DFT results

Within DFT-HSE06, hafnium disulfide (#11) is found to have a theoretical smallest direct gap of 2.24 eV, a theoretical energy gap including spin-orbit interaction of 1.97 eV and a theoretical minimum vertical band gap in the presence of SOC of 2.25 eV. Experiment gives HfS2 (1T, CdI2-type, P-3m1) a band gap of 1.99 eV (300 K, optical absorption). B8AsP (#160) was studied in DFT-HSE06, where its theoretical smallest direct gap equals 2.17 eV. Li4Ni3V3Sb2O16 (Cm) was studied in r2SCAN+U, where its theoretical smallest direct gap equals 1.04 eV and its theoretical energy gap including spin-orbit interaction equals 0.36 eV. Within DFT-HSE06, C11H13N5O5 (P1) is found to have a theoretical smallest direct gap of 4.05 eV and a theoretical energy gap including spin-orbit interaction of 4.05 eV. Within DFT-HSE06, BiInV2O8 (#164) is found to have a theoretical smallest direct gap of 4.32 eV, a theoretical energy gap including spin-orbit interaction of 3.46 eV and a theoretical minimum vertical band gap in the presence of SOC of 3.68 eV. Within DFT-HSE06, Ca3TeSe2 (#59) is found to have a theoretical smallest direct gap of 2.31 eV and a theoretical energy gap including spin-orbit interaction of 2.14 eV. BaYIO6 (P312) was studied in DFT-r2SCAN, where its theoretical smallest direct gap equals 3.03 eV and its theoretical energy gap including spin-orbit interaction equals 3.03 eV. Within DFT-HSE06, Ag2In2TeSe3 (#5) is found to have a theoretical smallest direct gap of 0.93 eV, a theoretical energy gap including spin-orbit interaction of 0.82 eV and a theoretical minimum vertical band gap in the presence of SOC of 0.82 eV. LiSm2OsO6 (P21/c) was studied in DFT-HSE06 (remark: 4f levels left out), where its theoretical smallest direct gap equals 2.61 eV. Ba3SrTc2N6 (#164) was studied in DFT-HSE06, where its theoretical smallest direct gap equals 2.52 eV and its theoretical energy gap including spin-orbit interaction equals 2.49 eV. Pd3TiO5 (#10) was studied in DFT-HSE06, where its theoretical smallest direct gap equals 0.96 eV, its calculated density equals 7.09 g/cc and its energy relative to competing phases equals 38 meV per atom. Within DFT-HSE06, Tl2AgBr2Cl2 (Pmm2) is found to have a theoretical smallest direct gap of 1.01 eV and a theoretical energy gap including spin-orbit interaction of 0.89 eV. Within r2SCAN+U, LaCuO3 (Pm-3m) is found to have a theoretical smallest direct gap of 1.04 eV. BaSrCe2O6 (#11) was studied in DFT-HSE06, where its theoretical smallest direct gap equals 4.17 eV, its theoretical energy gap including spin-orbit interaction equals 3.90 eV and its theoretical minimum vertical band gap in the presence of SOC equals 3.90 eV. PuCl3 (P63/m) was studied in r2SCAN+U, where its theoretical smallest direct gap equals 1.65 eV and its theoretical energy gap including spin-orbit interaction equals 1.48 eV. Within DFT-HSE06, CH6ClN2NaO2 (#31) is found to have a theoretical smallest direct gap of 6.73 eV and a theoretical energy gap including spin-orbit interaction of 6.57 eV. Ta3SBr4Cl3 (#156) was studied in DFT-HSE06, where its theoretical smallest direct gap equals 1.71 eV, its theoretical energy gap including spin-orbit interaction equals 1.72 eV and its theoretical minimum vertical band gap in the presence of SOC equals 1.72 eV. Within r2SCAN+rVV10, RbBa4P3O (#140) is found to have a theoretical smallest direct gap of 1.51 eV. Within DFT-r2SCAN, indium sulfide (#12) is found to have a theoretical smallest direct gap of 1.40 eV. As measured, In2S3 (β, I41/amd) has a smallest direct gap of 2.03 eV (300 K, optical). Within DFT-HSE06, Y4GaO6(AsO4) (Cc) is found to have a theoretical smallest direct gap of 5.41 eV and a theoretical energy gap including spin-orbit interaction of 5.38 eV. Ra2MoO5 (P1) was studied in DFT-HSE06, where its theoretical smallest direct gap equals 3.88 eV, its theoretical energy gap including spin-orbit interaction equals 3.78 eV, its calculated density equals 6.15 g/cc and its energy relative to competing phases equals 8 meV per atom. MgV3O7 (#59) was studied in r2SCAN+U, where its theoretical smallest direct gap equals 2.34 eV. Within DFT-HSE06, Ba4Pt3O9 (#1) is found to have a theoretical smallest direct gap of 3.49 eV, a theoretical energy gap including spin-orbit interaction of 3.28 eV and a theoretical minimum vertical band gap in the presence of SOC of 3.34 eV. InNbF5 (#74) was studied in DFT-r2SCAN, where its theoretical smallest direct gap equals 0.88 eV. Within DFT-HSE06, GeVTe4 (#36) is found to have a theoretical smallest direct gap of 0.70 eV and a theoretical energy gap including spin-orbit interaction of 0.60 eV. Within GW (G0W0 from r2SCAN), InAlAs2 (#160) is found to have a theoretical smallest direct gap of 1.56 eV, a spectral weight of the quasiparticle peak at the VBM of 0.77, a quasi-particle pole strength at the conduction band bottom of 0.79, a theoretical energy gap including spin-orbit interaction of 1.46 eV and a theoretical minimum vertical band gap in the presence of SOC of 1.46 eV. Within DFT-r2SCAN, LiH3F4 (#167) is found to have a theoretical smallest direct gap of 8.80 eV. Within DFT-HSE06, Hg(AsF6)Br (#1) is found to have a theoretical smallest direct gap of 3.34 eV, a theoretical energy gap including spin-orbit interaction of 3.05 eV and a theoretical minimum vertical band gap in the presence of SOC of 3.26 eV. Within DFT-HSE06, Al2Sn2Se5 (#12) is found to have a theoretical smallest direct gap of 1.05 eV, a theoretical energy gap including spin-orbit interaction of 0.84 eV and a theoretical minimum vertical band gap in the presence of SOC of 1.04 eV. Within DFT-HSE06, Cd2SeI2 (#119) is found to have a theoretical smallest direct gap of 2.51 eV and a theoretical energy gap including spin-orbit interaction of 2.23 eV. NaGeSbTe3 (#156) was studied in DFT-HSE06, where its theoretical smallest direct gap equals 1.35 eV. SnVO(PO4) (P-1) was studied in DFT-HSE06, where its theoretical smallest direct gap equals 2.37 eV and its theoretical energy gap including spin-orbit interaction equals 2.27 eV.